Simulation summary

Task: estimate the r2SCAN+rVV10 result for Na3CuF4 (sodium copper fluoride) in Cm.
Answer: cell volume per atom 12.6 Å³/atom

Task: estimate the r2SCAN result for YbHfTa3Ge4 (ytterbium hafnium tantalum germanide) in P21.
Answer: cell volume per atom 17.7 Å³/atom

Task: estimate the r2SCAN result for NaBa2TcO6 in Fm-3m.
Answer: cell volume per atom 14.1 Å³/atom

Task: estimate the HSE06 result for Cs2PdAuCl5 (cesium palladium gold chloride) in P4/mmm.
Answer: cell volume per atom 31.7 Å³/atom

Q: What does PBE give for CaBe2P2 (calcium beryllium phosphide) in P-3m1?
A: The cell volume per atom is 16.0 Å³/atom.

Q: What does HSE06 give for ThSeS in P42/mmc?
A: The cell volume per atom is 26.4 Å³/atom.

Q: What does rev-vdW-DF2 give for zinc-blende InP in F-43m (-1.5% uniaxial strain along [001])?
A: The cell volume per atom is 26.3 Å³/atom.
When unstrained InP (F-43m) is measured, the volume is 25.41 Å³/atom (diffraction).

Task: estimate the r2SCAN result for ordered In0.5Ga0.5I in Pmma.
Answer: cell volume per atom 35.6 Å³/atom

Task: estimate the r2SCAN result for BaSc2O4 (barium scandium oxide) in Cmcm.
Answer: cell volume per atom 13.5 Å³/atom
Experiment gives BaSc2O4 (C2/c) a volume of 14.01 Å³/atom (diffraction).

Task: estimate the PET-OMat-S (machine-learned potential) result for barium zinc tungstate in Fm-3m.
Answer: cell volume per atom 14.1 Å³/atom
Experiment gives it a volume of 13.37 Å³/atom (diffraction).

Q: What does r2SCAN give for ordered CuGa0.5Al0.5S2 in I-4?
A: The cell volume per atom is 18.5 Å³/atom.

Task: estimate the PBE+D3(BJ) result for gallium phosphide (ε_biax = -3% in the (111) plane).
Answer: cell volume per atom 19.3 Å³/atom
In the lab, unstrained GaP (F-43m) shows a volume of 20.24 Å³/atom (diffraction).

Q: What does r2SCAN give for CeSbSe in P4/nmm?
A: The cell volume per atom is 27.4 Å³/atom.

Q: What does PBE give for the Zn-In compound ZnIn2 in Fm-3m?
A: The cell volume per atom is 25.0 Å³/atom.

Task: estimate the r2SCAN+U result for CaNi3CoO8 in C2/m.
Answer: cell volume per atom 11.5 Å³/atom

Task: estimate the r2SCAN result for rocksalt lanthanum phosphide in Fm-3m (uniaxial strain ε = +1.5% along [001]).
Answer: cell volume per atom 28.3 Å³/atom
Measurements on unstrained LaP (Fm-3m) find a volume of 27.34 Å³/atom (diffraction).

Q: What does r2SCAN+rVV10 give for cinnabar-type mercury selenide?
A: The cell volume per atom is 26.1 Å³/atom.
Measurements on HgSe (F-43m) find a volume of 27.98 Å³/atom (diffraction).

Q: What does PBEsol give for dolomite CaMgC2O6 in R-3 (-1% biaxial strain in the (0001) plane)?
A: The cell volume per atom is 10.5 Å³/atom.
Experiment gives unstrained CaMgC2O6 (R-3) a volume of 10.71 Å³/atom (diffraction).

Q: What does LDA give for GaBAs2 in P-4m2?
A: The cell volume per atom is 17.5 Å³/atom.

Q: What does r2SCAN+rVV10 give for NaInTe2 (sodium indium telluride) in I-42d?
A: The cell volume per atom is 37.2 Å³/atom.
As measured, NaInTe2 (I4/mcm) has a volume of 31.53 Å³/atom (diffraction).

Q: What does r2SCAN give for the Ta-Mo compound Ta3Mo in P4/mmm?
A: The cell volume per atom is 17.3 Å³/atom.

Q: What does r2SCAN give for VP3 (vanadium phosphide) in Pnma?
A: The cell volume per atom is 14.6 Å³/atom.

Q: What does revPBE give for Rb4BrF3 in Pm-3m?
A: The cell volume per atom is 30.7 Å³/atom.

Q: What does r2SCAN+D4 give for OH2Cl in Cm?
A: The cell volume per atom is 17.2 Å³/atom.